First-principles data

formula & space group & theory & V/N [Å^3/atom] & experiment \\
\hline
triclinic KCrSn$_2$Cl$_8$ & P$\bar{1}$ & r2SCAN+U+rVV10 & 26.4 & - \\
LaSb2O4Br & P4/mmm & CAM-B3LYP & 17.7 & - \\
orthorhombic BaCaZr$_2$O$_6$ & Amm2 & r2SCAN & 14.5 & - \\
hexagonal TaIrGe & P$\bar{6}$m2 & mBEEF & 14.8 & - \\
trigonal lithium hexafluorotitanate & P$\bar{3}$1m & r2SCAN-L & 10.0 & Li2TiF6 (P42/mnm): volume 10.64 Å³/atom (diffraction) \\
orthorhombic Hf$_8$Co$_3$Cu & C222 & PET-OMat-S (machine-learned potential) & 18.1 & - \\
tetragonal Zn$_2$SnGeAs$_4$ & I$\bar{4}$ & r2SCAN & 23.9 & - \\
Mg11Ni24VO36 & Cmmm & r2SCAN+U & 9.2 & - \\
HfTiSn & P63/mmc & PBEsol & 19.5 & - \\
C7H6ClFO3S & P21/c & r2SCAN+rVV10 & 11.1 & - \\
monoclinic dicobalt phosphide & Pm & r2SCAN & 10.6 & Co2P (Pnma): volume 10.92 Å³/atom (diffraction) \\
cubic phosphorus & Pa$\bar{3}$ & r2SCAN+D3(BJ) & 35.0 & P (Cmce): volume 19.03 Å³/atom (293 K, diffraction) \\